Calculated properties

According to r²SCAN, orthorhombic Y₄CSe₃ in Cmmm has a rigidity modulus of 58.6 GPa, an E-modulus of 144 GPa, a Poisson ratio (ν) of 0.23, a density of 5.65 g/cc, a modulus of hydrostatic compression of 88.2 GPa and an elastic anisotropy (universal index) of 0.40. At the r²SCAN level, monoclinic ordered AgGa₁.₅Al₀.₅ in C2/m shows a mean Ag Bader volume of 19.7 Å^3, a mean Ga Bader volume of 18.7 Å^3 and a mean Al Bader volume of 12.3 Å^3. At the MACE-MPA-0+D3(BJ) (machine-learned potential) level, Hg2GeTe4 in I-4 (+1.12% shear strain between [001] and [100]) (remark: without LO-TO splitting) shows a highest-frequency Γ mode without LO–TO splitting of 199 cm^-1. According to r²SCAN, trigonal NaLiRhCl₆ in P3̄1c has a Rh–Cl nearest-neighbor distance of 2.33 angstrom, a Li–Cl nearest-neighbor distance of 2.52 angstrom and a Na–Cl nearest-neighbor distance of 2.78 angstrom. At the r²SCAN level, hexagonal SrCu₄Ga₆ in P6̄m2 shows a mean Sr Bader volume of 18.2 Å^3, a mean Cu Bader volume of 14.9 Å^3 and a mean Ga Bader volume of 16.7 Å^3. According to r²SCAN, SrCaPt10 in Pmmm has an unscreened intraband plasma energy of 4.87 eV, a minimum unscreened ħω_p over polarizations of 4.49 eV, a lowest plasmon energy of 12.50 eV, a −Re(ε)/Im(ε) at a wavelength of 633 nm of 0.46, a solar-weighted absorptance of an optically thick sample of 31 % and a T_lum (film thickness 10 nm) of 22 %. At the HSE06 level, orthorhombic PaCm₂O₆ in Immm shows a theoretical band gap in one spin channel of 5.12 eV. At the r²SCAN level, a neutral copper vacancy in orthorhombic Ag₅CuSn₂ in Fmm2 (32-atom cell) shows a density of states N(E) averaged over approximately E_F ± 0.4 eV of 0.283 states/eV per atom. According to PBE0, a germanium–oxygen divacancy (V_{Ge}–V_{O}) in hexagonal germanium dioxide (remark: the host may rearrange around v_Ge–v_O(-4); v_Ge–v_O(-4) may not be converged; v_Ge–v_O can rearrange into a lower defect) has a (−2/−4) level relative to the valence band maximum of 5.81 eV. According to r2SCAN+rVV10, tungsten substituting for calcium in hexagonal CaYPd₄In₂ in P6̄m2 (1 in 4) has a density of states N(E) averaged over approximately E_F ± 0.4 eV of 0.517 states/eV per atom. According to HSE06 + spin-orbit coupling, hole carriers in orthorhombic GaTeCl in Pnnm has a Seebeck coefficient α for a doping density of 1e+18/cm³ at 600 K of 548 uV/K, a Seebeck coefficient α for a doping density of 1e+19/cm³ at 600 K of 352 uV/K, a Seebeck coefficient α for a doping density of 1e+20/cm³ at 600 K of 173 uV/K and a Seebeck coefficient α for a doping density of 1e+21/cm³ at 600 K of 67 uV/K. According to r2SCAN+rVV10 with HSE06 band edges, BP(100) covered by BeO(112̄0), coincidence cell 2 has an E_v(BeO) - E_v(BP) of -4.42 eV and an E_c(BeO) - E_c(BP) of 3.22 eV. According to r²SCAN, orthorhombic ordered Sc₀.₂₅Al₀.₇₅N(100) in Pmn2₁ has a specific surface energy of 2.12 J/m2. According to r2SCAN+rVV10, monoclinic tungsten diselenide (WSe₂) in C2/m has a mean atoms-in-molecules (AIM) charge on W of 1.14 e and a mean atoms-in-molecules (AIM) charge on Se of -0.57 e. At the r²SCAN level, Pd6Au5In in Immm shows a n(Pd 4d) per atom summed over filled states of 9.4, a Pd 4d-band center vs. E_F (occupied states) of -2.21 eV, a n(Au 5d) per atom summed over filled states of 9.7, an Au 5d-band center vs. E_F (occupied states) of -3.91 eV, a n(In 5s) per atom summed over filled states of 1.1 and an In 5s-band center vs. E_F (occupied states) of -6.26 eV. At the r2SCAN+rVV10 level, monoclinic C₅H₅ClN₂ in P2₁/c shows an average volume per atom of 10.6 A^3/atom. Measurements on it find a volume of 11.51 Å³/atom (296 K, diffraction).